Simulation summary

Compound, Space group, System, Functional, Remark, Result, experiment
Zr3PdPt2ZnAl2, Amm2, -, r²SCAN, -, states at Fermi level with spin-orbit coupling 0.50 per eV per atom, -
CaTcIrSi2, I-4m2, -, r²SCAN, -, volume 17.1 Å³ per atom, -
Sr3MgPtO6, R-3c, hole carriers, HSE06+SOC, "The holes are so heavy that they may hop rather than move in bands, which the calculation assumes", Seebeck coefficient at 900 K (doping 1e+18 per cm³) 798 μV/K; Seebeck coefficient at 900 K (doping 1e+19 per cm³) 600 μV/K; Seebeck coefficient at 900 K (doping 1e+20 per cm³) 401 μV/K; Seebeck coefficient at 900 K (doping 1e+21 per cm³) 198 μV/K, -
FePtNi4, C2/m, under +5.4% shear between [001] and [010], BEEF-vdW, -, magnetic moment 0.94 μB per atom, -
TlGaMo2O8, P-3m1, -, r²SCAN, -, formation energy -1.98 eV per atom, -
Mg2Cd3TeS4, I-4m2, -, r2SCAN+rVV10 and r2SCAN, signs depend on the cell's orientation, piezoelectric strain coefficient (d15) -9.5 pC/N; piezoelectric strain coefficient (d31) -6.7 pC/N, -
Ti2NbP, Cmcm, -, r²SCAN, "metallic, and in good metals electrons carry most of the heat", bulk over shear modulus 1.89; longitudinal sound speed 7.09 km/s; transverse sound speed 3.95 km/s; mean sound speed 4.40 km/s; Debye temperature 524 K; minimum lattice thermal conductivity 1.3 W/(m K), -
CaRh3Cu2, P6/mmm, -, r²SCAN, -, log moment slope with log volume 2.82; hydrostatic bulk modulus 144 GPa, -
cubic ScSb(100) contact on orthorhombic SrCaGe(001), -, -, r2SCAN+rVV10 with HSE06 band edges, this method failed a lab check: a barrier's change between two metals on one substrate, electron barrier 0.45 eV; hole barrier 0.40 eV, -
FeH2P3O10, P21/c, -, r2SCAN+U, -, "electrons per atom (filled shells, Fe 3d) 5.6; band centre from the valence band top (filled shells, Fe 3d) -5.44 eV; electrons per atom (filled shells, H 1s) 0.4; band centre from the valence band top (filled shells, H 1s) -7.48 eV; electrons per atom (filled shells, P 3p) 1.1; band centre from the valence band top (filled shells, P 3p) -5.63 eV", -
TiNi2Si2, I4/mmm, -, HSEsol, -, lowest optical phonon at the zone centre (negative if imaginary) 157.4 cm⁻¹, -
CdScAsS, R3m, -, GGA-PBEsol, -, lowest optical phonon at the zone centre (negative if imaginary) 36.20 cm⁻¹; mean electronic relative permittivity 7.708; long-wavelength refractive index (mean over directions) 2.776, -
rhombohedral perovskite LaAlO3, -, -, HSE, -, elastic constant C33 399 GPa; elastic constant C44 123 GPa; elastic constant C66 103 GPa, "C33 411 GPa (Brillouin scattering and ultrasound), C44 121 GPa (Brillouin scattering and ultrasound), C66 93 GPa (Brillouin scattering and ultrasound)"
Y3PO3, P-1, "F substituting for O (site 3 of 3), 1 in 12", r²SCAN, -, theoretical widest gap near the Fermi level 1.277 eV; theoretical gap between filled and empty levels 0.185 eV, -
Mn2CoO6, -, "iron at the manganese position (Fe_Mn) in a sheet, 1/8 substitution", r2SCAN+rVV10, -, substitution energy 1.98 eV, -
Hg4Te3S, P-4m2, electrons, r2SCAN+SOC, "The undoped crystal's own electrons and holes change the coefficient by 10 μV/K or more up to 10¹⁸ per cm³ at 300 K, up to 10¹⁹ at 600 K and up to 10¹⁹ at 900 K, and the second set's often at heavier doping and lower temperature too. Those values hang on the gap, and on giving electrons and holes the same relaxation time. r2SCAN usually makes a gap too narrow", "highest power factor over relaxation time (with a coefficient of at least 100 microvolt per K, 300 K) 1.4 ×10¹⁰ W/(m K² s)", -
monolayer PtSe2 on a PdTe2 electrode, -, -, r2SCAN+rVV10, -, unrelaxed work of separation 0.294 J/m²; spacing 3.24 Å; work function of the contact 4.80 eV; change of vacuum level on adding the sheet 0.0754 eV, -
SrNb4O6, P4/mmm, -, "r2SCAN+DMFT at 600 K, paramagnetic", -, "mass enhancement by DMFT 1.12; electronic heat capacity coefficient γ by DMFT, per formula unit 7.2 mJ/(mol K²); instantaneous local moment by DMFT 1.557 μB; lasting local moment by DMFT 0.12 μB; paramagnet's gap by DMFT 0.0 eV", -
Sr5Nb2O10, P21, -, HSE, -, theoretical band gap 4.36 eV, -
Sc5Mg4Cu, P4/mmm, -, r²SCAN, -, magnetisation 0.063 T; spin polarisation at Fermi level 21 %, -
TiTaAl2, Cmmm, -, MS1, -, theoretical band gap 0.00 eV, -
HfPd2Al, P63/mmc, -, PET-MAD-S 1.6 (machine-learned potential), -, elastic constant C44 49.94 GPa; Poisson's ratio (Hill average) 0.328; longitudinal speed of sound in a polycrystal 4.823 km/s; transverse speed of sound in a polycrystal 2.440 km/s; elastic Debye temperature 318.3 K, "HfPd2Al (Fm-3m): Debye temperature 182 K (polycrystal, calorimetric, T³ term of the low-temperature heat capacity)"
Y4CuZn3, P4/mmm, -, r²SCAN, -, interband ε2 (3 eV) 12; interband ε2 (5 eV) 5.1, -
MgZrWO6, P42nm, -, HSE, -, theoretical least direct gap 3.86 eV; theoretical band gap with spin-orbit coupling 3.83 eV; theoretical least direct gap with spin-orbit coupling 3.83 eV, -